Simulation summary

compound & space group & method & least direct gap by evGW0 [eV] & experiment \\
\hline
K2TlP7 & Cc & evGW0 from r2SCAN & 2.71 & - \\
BeO & P63mc & evGW0 from r2SCAN & 11.48 & BeO (wurtzite, P63mc): band gap = 10.6 eV \\